First-principles data

* Ca2Ga3Rh4Sn [P-4m2]: r2SCAN worst-axis resistivity scaling figure of merit ρ_0 × λ 25.9 ×10⁻¹⁶ Ω m²
* Ga3In3Mg [R-3]: r2SCAN spectral width of the indefinite-permittivity range 0.00 eV, average interband ε₂ between 800 and 2500 nm 106
* Cu2GaInS4 [I-4], at 600 K: r2SCAN lattice thermal conductivity along the a axis within a single 100 nm grain 2.0 W/mK, lattice thermal conductivity κ_L of an individual 100 nm crystallite along the b axis 2.0 W/mK, lattice thermal conductivity κ_L of an individual 100 nm crystallite along the c axis 1.9 W/mK
* amorphous As–Te (50 at.% As and 50 at.% Te): r²SCAN+rVV10 (remark: a learned potential made the glass) density d 5.35 g/cm^3
* matlockite-type ClFSr: r²SCAN+rVV10 calculated direct gap E_g^dir 6.43 eV
* FeIrRuW [Pmmm]: r2SCAN magnitude of the Ru quadrupole coupling constant 53.7 MHz, highest nuclear quadrupole resonance frequency of ruthenium 16.0 MHz
* AlF3 [Pm-3m]: r2SCAN band gap pressure coefficient 53.7 meV/GPa, calculated hydrostatic deformation potential of the gap (dE_g/dlnV) -7.33 eV, calculated rate of change of the minimum vertical gap with the natural logarithm of volume -8.25 eV, incompressibility K 136 GPa [lab value: AlF3 (R-3c): bulk modulus = 53.06 GPa (powder, 295 K, diamond-anvil X-ray diffraction)]
* Co4YZnZr2 [R-3m]: MACE-MPA-0 (machine-learned potential) (remark: doubtful: it relaxed to a cell whose proportions differ from the given one's by over 8%; without LO-TO splitting) maximum zone-center phonon frequency (no LO-TO splitting) 230 cm-1
* L12-ordered CoPt3: MS2 second-order elastic constant C33 368 GPa, second-order elastic constant C44 134 GPa, second-order elastic constant C66 134 GPa [lab value: C44 = 102 GPa (L12 ordered (Cu3Au type), single crystal, 300 K, inelastic neutron scattering)]
* β-MoB [Cmcm]: r2SCAN SC transition temperature (mu star = 0.10) 6.5 K, SC transition temperature (mu star = 0.16) 2.6 K
* Ba6In5 [Immm]: r2SCAN number of electrons in occupied 5p states per Ba atom 6.0, barycentre of the filled part of the Ba 5p band referenced to the Fermi energy -14.28 eV, number of electrons in occupied 5s states per In atom 1.7, barycentre of the filled part of the In 5s band referenced to the Fermi energy -5.01 eV, number of electrons in occupied 5p states per In atom 2.7, barycentre of the filled part of the In 5p band referenced to the Fermi energy -1.05 eV
* RbSe2Y [P63/mmc]: HSE06 calculated energy gap 2.82 eV